Computed values

Calculations on bcc Nb with PBEsol+DMFT yield an electronic specific heat coefficient Cel/T of 3.879 mJ/(mol K²). In the lab, it shows a Sommerfeld coefficient of 7.9 mJ/(mol K²) (low-temperature calorimetry).
Calculations on Mn₃CrS₆ (manganese chromium sulfide) in R3̄, rhombohedral with r2SCAN yield a distance to the convex hull of 72 meV/atom, a cohesive energy of 3.98 eV per atom, a density of states at the Fermi energy of 0.36 per eV per atom, a γ_band of 8.5 mJ/(mol K²) and a mass density of 3.72 g/cm³.
Calculations on LaAl intermetallic in Cmcm, orthorhombic with r2SCAN with the coupling to phonons yield a Sommerfeld coefficient γ (r2SCAN, SOC-corrected where applicable) of 1.85 mJ/(mol K²). Measurements on LaAl (Cmcm) find a Sommerfeld coefficient of 2 mJ/(mol K²) (from the low-temperature heat capacity, on a single crystal).
With r2SCAN, we obtain for WRhPd intermetallic in Cmcm, orthorhombic a distance to the convex hull of 15 meV/atom, a cohesive energy of 5.99 eV per atom, a density of states at the Fermi energy of 0.59 per eV per atom, a γ_band of 4.20 mJ/(mol K²), a mass density of 14.96 g/cm³ and an E_form (SOC) of -0.144 eV per atom.
With PBEsol+DMFT, we obtain for CrB-type VB an electronic specific heat coefficient Cel/T of 1.810 mJ/(mol K²).
With r2SCAN+rVV10, we obtain for SrLa₄Te₅ (strontium lanthanum telluride) in I4/mmm, tetragonal a distance to the convex hull of 15 meV/atom, a cohesive energy of 5.00 eV per atom, a density of states at the Fermi energy of 0.61 per eV per atom, a γ_band of 14.4 mJ/(mol K²), a mass density of 6.22 g/cm³ and an E_form (SOC) of -1.860 eV per atom.
With PET-MAD, harmonic, on a structure that the potential relaxed and DFT didn't, we obtain for La₂Zn₂S₅ (lanthanum zinc sulfide) in Pnma, orthorhombic an upper edge divided by lower edge of the lowest-frequency gap in the phonon spectrum computed with a machine-learning force field (1 without a gap) of 1.09, a zero-point energy from a machine-learned potential of 33.3 meV/atom and a vibrational entropy at 298 K from a machine-learning potential of 296.1 J/(mol K).
Calculations on YMgAuGa intermetallic in F4̄3m, cubic with r2SCAN yield a distance to the convex hull of 71 meV/atom, a cohesive energy of 3.69 eV per atom, a density of states at the Fermi energy of 0.29 per eV per atom, a γ_band of 2.72 mJ/(mol K²), a mass density of 7.75 g/cm³ and an E_form (SOC) of -0.679 eV per atom.